Calculated properties

DFT-r2SCAN gives Pt3CuAl2 (P4/mmm) a ΔE_hull of 61 meV per atom, an atomization energy per atom of 5.50 eV per atom, an electronic density of states at the Fermi level N(E_F) of 0.29 per eV per atom, a γ_band of 4.02 mJ/(mol K²), a density of 13.89 g/cm^3 and an energy of formation including the spin-orbit interaction of -0.786 eV per atom.
DFT-r2SCAN predicts that La6MgIn5 (Cmmm) has a ΔE_hull of 26 meV per atom, an atomization energy per atom of 3.67 eV per atom, an electronic density of states at the Fermi level N(E_F) of 0.62 per eV per atom, a γ_band of 17.6 mJ/(mol K²) and a density of 6.37 g/cm^3.
PET-MAD, harmonic, at constant volume, on a structure that the potential relaxed and DFT didn't gives GeSb2Se5 (P2_1/m) a harmonic phonon heat capacity at 298 K calculated with a machine-learned potential of 192.0 J/(mol K).
PBEsol+DMFT predicts that a (101)-oriented film of NbIr (≈9 Å thick, Nb → V substitution at the outermost Nb sites) has a Sommerfeld constant of 9.436 mJ/(mol K²).
Measurements on Ag (Fm-3m) find a heat capacity of 25.4 J/(mol K) (298.15 K, evaluated compilation). a learned potential, harmonic, at constant volume, on a structure that the potential relaxed and DFT didn't gives Ag (C222_1) a harmonic phonon heat capacity at 298 K calculated with a machine-learned potential of 24.3 J/(mol K).
DFT-r2SCAN gives Ba2Ni5Ge3 (Ibam) a ΔE_hull of 135 meV per atom, an atomization energy per atom of 4.19 eV per atom, an electronic density of states at the Fermi level N(E_F) of 0.66 per eV per atom, a γ_band of 15.6 mJ/(mol K²) and a density of 6.01 g/cm^3.
r²SCAN+rVV10 predicts that Ba4ZrAs4 (P4_2/nmc) has a constant-volume heat capacity at 50 K of 117.9 J/(mol K), a constant-volume heat capacity at 100 K of 179.1 J/(mol K), a constant-volume heat capacity at 200 K of 210.6 J/(mol K), a constant-volume heat capacity at 298 K of 217.8 J/(mol K), a constant-volume heat capacity at 600 K of 223.2 J/(mol K) and a constant-volume heat capacity at 1000 K of 224.1 J/(mol K).
DFT-r2SCAN predicts that NbVWMo (F-43m) has a ΔE_hull of 39 meV per atom, an atomization energy per atom of 6.25 eV per atom, an electronic density of states at the Fermi level N(E_F) of 0.76 per eV per atom, a γ_band of 7.16 mJ/(mol K²), a density of 11.29 g/cm^3 and an energy of formation including the spin-orbit interaction of -0.067 eV per atom.
DFT-r2SCAN gives TbMoB4 (Pbam) a vib. entropy (50 K) of 3.6 J/(mol K), a vib. entropy (100 K) of 16.8 J/(mol K), a vib. entropy (200 K) of 51.0 J/(mol K), a vib. entropy (298 K) of 84.0 J/(mol K), a vib. entropy (600 K) of 166.2 J/(mol K) and a vib. entropy (1000 K) of 237.0 J/(mol K).
DFT-r2SCAN predicts that Ti3ZnN (Pm-3m) has a ΔE_hull of 23 meV per atom, an atomization energy per atom of 5.04 eV per atom, an electronic density of states at the Fermi level N(E_F) of 0.61 per eV per atom, a γ_band of 7.20 mJ/(mol K²) and a density of 5.43 g/cm^3.
r²SCAN+rVV10 gives non-crystalline (In2O3)0.537(ZnO)0.26(Ga2O3)0.089(SnO2)0.114 (remark: a learned potential made the glass) a lattice vibrational entropy at room temperature of 2.66 k_B per atom and a vibrational zero-point energy of 61.2 meV per atom.
DFT-r2SCAN gives Sc4In2O9 (P-3c1) a vib. entropy (50 K) of 10 J/(mol K), a vib. entropy (100 K) of 51 J/(mol K), a vib. entropy (200 K) of 165 J/(mol K), a vib. entropy (298 K) of 268 J/(mol K), a vib. entropy (600 K) of 495 J/(mol K) and a vib. entropy (1000 K) of 678 J/(mol K).
DFT-r2SCAN predicts that Sc6AsP3S2 (C2/m) has a ΔE_hull of 5 meV per atom, an atomization energy per atom of 5.46 eV per atom, an electronic density of states at the Fermi level N(E_F) of 0.28 per eV per atom, a γ_band of 7.9 mJ/(mol K²) and a density of 3.70 g/cm^3.
DFT-r2SCAN predicts that BaCuO2 (Cmcm) has a vib. entropy (50 K) of 12.8 J/(mol K), a vib. entropy (100 K) of 36.4 J/(mol K), a vib. entropy (200 K) of 78.0 J/(mol K), a vib. entropy (298 K) of 110.0 J/(mol K), a vib. entropy (600 K) of 174.4 J/(mol K) and a vib. entropy (1000 K) of 224.0 J/(mol K).
r²SCAN+U gives YMg30MnO32 (P4/mmm) a ΔE_hull of 77 meV per atom, an electronic density of states at the Fermi level N(E_F) of 0.10 per eV per atom, a γ_band of 14.7 mJ/(mol K²) and a density of 3.73 g/cm^3.
Measurements on HgO (P3221) find a standard entropy of 17.6 cal/(mol K) (hexagonal, 298 K). r²SCAN+rVV10 predicts that HgO (P3_221) has a vib. entropy (50 K) of 14.6 J/(mol K), a vib. entropy (100 K) of 31.0 J/(mol K), a vib. entropy (200 K) of 53.8 J/(mol K), a vib. entropy (298 K) of 69.8 J/(mol K), a vib. entropy (600 K) of 101.8 J/(mol K) and a vib. entropy (1000 K) of 126.6 J/(mol K).
DFT-r2SCAN gives NaAgZr2F11 (P-1) a vib. entropy (50 K) of 48 J/(mol K), a vib. entropy (100 K) of 140 J/(mol K), a vib. entropy (200 K) of 297 J/(mol K), a vib. entropy (298 K) of 417 J/(mol K), a vib. entropy (600 K) of 656 J/(mol K) and a vib. entropy (1000 K) of 842 J/(mol K).
r²SCAN, harmonic, at constant volume predicts that Ho4As3S (I4/mmm) has a r2SCAN harmonic phonon heat capacity at 298 K of 190.4 J/(mol K).
r²SCAN+U predicts that LiNi2P3O10 (P2_1/m) has a constant-volume heat capacity at 50 K of 27 J/(mol K), a constant-volume heat capacity at 100 K of 94 J/(mol K), a constant-volume heat capacity at 200 K of 197 J/(mol K), a constant-volume heat capacity at 298 K of 258 J/(mol K), a constant-volume heat capacity at 600 K of 342 J/(mol K) and a constant-volume heat capacity at 1000 K of 376 J/(mol K).
DFT-r2SCAN gives Ba4La2RuSbO12 (C2/m) a vib. entropy (50 K) of 60 J/(mol K), a vib. entropy (100 K) of 178 J/(mol K), a vib. entropy (200 K) of 384 J/(mol K), a vib. entropy (298 K) of 538 J/(mol K), a vib. entropy (600 K) of 854 J/(mol K) and a vib. entropy (1000 K) of 1100 J/(mol K).
DFT-r2SCAN gives Co2Zn11 a relative formation volume ΔV_f/V_elements of -4.39 %, a ΔH_f of -87.8 kJ/mol, an energy with respect to the most stable combination of other phases of -32 kJ/mol, a Young's modulus (Y) of 149 GPa, a bulk modulus (K) of 115 GPa and a shear modulus (μ) of 58 GPa.
r²SCAN+rVV10 predicts that silicon barium oxide glass (Si0.84Ba0.16O1.84) (remark: a learned potential made the glass) has a lattice vibrational entropy at room temperature of 1.98 k_B per atom and a vibrational zero-point energy of 97.3 meV per atom.
PBEsol+DMFT predicts that Tl2CuCl2Br2 (I4/mmm) ((110) in-plane biaxial strain of +2%) has a Sommerfeld constant of 16.478 mJ/(mol K²).
DFT-r2SCAN gives ordered Ta1.8Nb0.2O5 (I-4) a vib. entropy (50 K) of 10.5 J/(mol K), a vib. entropy (100 K) of 36.4 J/(mol K), a vib. entropy (200 K) of 93.8 J/(mol K), a vib. entropy (298 K) of 141.4 J/(mol K), a vib. entropy (600 K) of 244.3 J/(mol K) and a vib. entropy (1000 K) of 329.0 J/(mol K).
PBEsol+DMFT gives MgRh4CoGa2 (P4/mmm) (+3.6% shear strain between [001] and [110]) a Sommerfeld constant of 3.880 mJ/(mol K²).
DFT-r2SCAN predicts that orthorhombic inverse perovskite Ca3GeO (Pnma) has a constant-volume heat capacity at 50 K of 29.5 J/(mol K), a constant-volume heat capacity at 100 K of 68.0 J/(mol K), a constant-volume heat capacity at 200 K of 102.0 J/(mol K), a constant-volume heat capacity at 298 K of 113.5 J/(mol K), a constant-volume heat capacity at 600 K of 121.5 J/(mol K) and a constant-volume heat capacity at 1000 K of 123.5 J/(mol K).
PBEsol+DMFT gives La2TiZnSb2O2 (P-4m2) a Sommerfeld constant of 15.544 mJ/(mol K²).
PBEsol+DMFT predicts that the Hf2PdCu(1 1 0) surface (P4/mmm) (film thickness 4.6 Å) has a Sommerfeld constant of 16.016 mJ/(mol K²).
When Mn3Si (Fm-3m) is measured, the Sommerfeld coefficient is 68.8 mJ/(mol K²) (roughly, at low temperatures, from the heat capacity, on a polycrystal). PBEsol+DMFT gives Mn3Si (Pm-3n) a Sommerfeld constant of 48.68 mJ/(mol K²).
DFT-r2SCAN gives Zr2Ru (P4/mmm) a ΔE_hull of 22 meV per atom, an atomization energy per atom of 6.35 eV per atom, an electronic density of states at the Fermi level N(E_F) of 0.57 per eV per atom, a γ_band of 4.05 mJ/(mol K²) and a density of 8.20 g/cm^3.
DFT-r2SCAN predicts that La4Ce3YN8 (R-3m) has a ΔE_hull of 13 meV per atom, an atomization energy per atom of 6.02 eV per atom, an electronic density of states at the Fermi level N(E_F) of 0.53 per eV per atom, a γ_band of 20.0 mJ/(mol K²) and a density of 7.15 g/cm^3.
DFT-r2SCAN gives LaZn3N3 (P6_3/mmc) a constant-volume heat capacity at 50 K of 35.0 J/(mol K), a constant-volume heat capacity at 100 K of 77.7 J/(mol K), a constant-volume heat capacity at 200 K of 125.3 J/(mol K), a constant-volume heat capacity at 298 K of 147.0 J/(mol K), a constant-volume heat capacity at 600 K of 166.6 J/(mol K) and a constant-volume heat capacity at 1000 K of 171.5 J/(mol K).